Computed values

At the r2SCAN+rVV10 level, HgCaBaP2 in Cmc21 shows a volume of 26.1 Å³/atom.

At the r2SCAN meta-GGA level, Tl4Sc3US8 in R-3m shows a volume of 24.4 Å³/atom.

At the r2SCAN meta-GGA level, Cr2Ru5Ir in I4/mmm (remark: not the ground state; doubtful: the cells may be in different spin or electronic states, so their differences needn't come from the stated change) shows a volume of 13.2 Å³/atom.

At the rev-vdW-DF2 level, LaPtGe3 in I4mm shows a volume of 21.1 Å³/atom.

According to r2SCAN meta-GGA, W5Ge3 in I4/mcm (-1% biaxial strain in the (001) plane) has a volume of 15.0 Å³/atom.

According to PET-MAD-S 1.6 (machine-learned potential), AlRhMg in P-62m has a volume of 16.1 Å³/atom.

According to r2SCAN+U+rVV10, C10H18MnN4O10 in C2/m has a volume of 8.8 Å³/atom. In the lab, C10H18MnN4O10 (C2/m) shows a volume of 9.31 Å³/atom (100 K, diffraction).

According to r2SCAN meta-GGA, Pt4TaSc in C2/m has a volume of 16.2 Å³/atom.

At the r2SCAN meta-GGA level, Pd4CuAl in C2/m shows a volume of 14.0 Å³/atom.

At the r2SCAN meta-GGA level, a random alloy of Sc0.25Zr0.75Ni2Sn in Fm-3m shows a volume of 15.3 Å³/atom.

According to r2SCAN meta-GGA, V2WMn in F-43m has a volume of 13.3 Å³/atom.

According to r2SCAN meta-GGA, PdPtSb4 in Imma has a volume of 23.9 Å³/atom.

According to r2SCAN+U+rVV10, RhNi2I6 in C2/m has a volume of 29.7 Å³/atom.

At the r2SCAN meta-GGA level, Cu2Y8S in C2/m shows a volume of 27.5 Å³/atom.

According to r2SCAN meta-GGA, a statistically disordered mixed crystal of Lu0.5La1.5O3 in Ia-3 has a volume of 17.2 Å³/atom.

At the r2SCAN meta-GGA level, Ca2N (dicalcium nitride) in Pbcn shows a volume of 20.9 Å³/atom. Measurements on Ca2N (R-3m) find a volume of 24.02 Å³/atom (298 K, diffraction).